DFT results

With r2SCAN+rVV10, we obtain for rhombohedral ordered W0.5Mo0.5S2 (R-3m) a cell volume per atom of 18 A^3/atom.

Calculations on cubic vanadium gallium carbide (V3Ga2C) (P4132) with r2SCAN meta-GGA yield a cell volume per atom of 12 A^3/atom.

With PET-OMat-S+D3(BJ) (machine-learned potential), we obtain for orthorhombic AlAgTeSe (I212121) a cell volume per atom of 27 A^3/atom.

Calculations on monoclinic intermetallic Ti4Mo3 (Cm) (at p = 15 GPa) with EAM (force field) yield a cell volume per atom of 15 A^3/atom.

Calculations on tetragonal palladium platinum silicide (PdPtSi) (P4/nmm) with r2SCAN meta-GGA yield a cell volume per atom of 15 A^3/atom.

Calculations on tetragonal intermetallic YSc2Pd3 (P4/mmm) with r2SCAN meta-GGA yield a cell volume per atom of 19 A^3/atom.

With DFT (PBEsol), we obtain for orthorhombic intermetallic ZrAgSn (Pnma) a cell volume per atom of 20 A^3/atom.

With r2SCAN+rVV10, we obtain for orthorhombic TcCl4 (technetium tetrachloride) (Pbca) a cell volume per atom of 24 A^3/atom. Experimentally, it has a volume of 24.14 Å³/atom (100 K, diffraction).

With MACE-MPA-0 (machine-learned potential), we obtain for orthorhombic calcium rhodium selenide (CaRhSe3) (Cmcm) (-1% (001) biaxial strain) a cell volume per atom of 21 A^3/atom.

Calculations on Mg2Zn3SSe4 (R3m) (-3% biaxial strain in the (10-10) plane) with DFT (PBEsol) yield a cell volume per atom of 22 A^3/atom.

With DFT (PBEsol), we obtain for monoclinic intermetallic CaMg5Sn6 (C2/m) a cell volume per atom of 24 A^3/atom.

Calculations on NaInTe2 (I4/mcm) with r2SCAN+rVV10 yield a cell volume per atom of 31 A^3/atom. As measured, it has a volume of 31.53 Å³/atom (diffraction).